Computed values

[MACE-MPA-0 (machine-learned potential)] PbZrPI [R3m, no. 160] (remark: doubtful: it relaxed to a cell whose proportions differ from the given one's by over 8%): elastic tensor component C11 = 20.96 GPa, elastic tensor component C12 = 23.62 GPa, elastic tensor component C13 = 2.97 GPa, elastic tensor component C33 = 18.26 GPa, elastic tensor component C44 = 0.57 GPa
[PBEsol] RbTaF₃ [Pm3̄m, no. 221]: elastic tensor component C11 = 141.1 GPa, elastic tensor component C12 = 57.15 GPa, elastic tensor component C44 = -11.15 GPa
[r2SCAN+U] hercynite (iron aluminate) (remark: in the listed cell's axes, as a mean over any domains of the calculated I4_1/amd structure): elastic tensor component C11 = 276 GPa, elastic tensor component C12 = 171 GPa, elastic tensor component C13 = 171 GPa, elastic tensor component C33 = 276 GPa, elastic tensor component C44 = 123 GPa, elastic tensor component C66 = 123 GPa; vs experiment: C11 = 266 GPa (hercynite, spinel, single crystal, 298 K), C12 = 182.5 GPa (single crystal, MHz ultrasonics), C44 = 133.5 GPa (single crystal, MHz ultrasonics)
[revPBE] inverse spinel magnesium indium sulfide [Imma, no. 74] (remark: in the model cell's axes, which needn't be the real crystal's): elastic tensor component C11 = 108 GPa, elastic tensor component C12 = 28.6 GPa, elastic tensor component C13 = 51.9 GPa, elastic tensor component C33 = 80.6 GPa, elastic tensor component C44 = 36.4 GPa, elastic tensor component C66 = 14.2 GPa
[PBEsol] Sc2FeTl4Sn2 [I4/mmm] (remark: doubtful: the cell is unstable against strain in DFT): elastic tensor component C11 = 93.36 GPa, elastic tensor component C12 = 32.21 GPa, elastic tensor component C13 = 44.48 GPa, elastic tensor component C33 = 109.4 GPa, elastic tensor component C44 = -26.26 GPa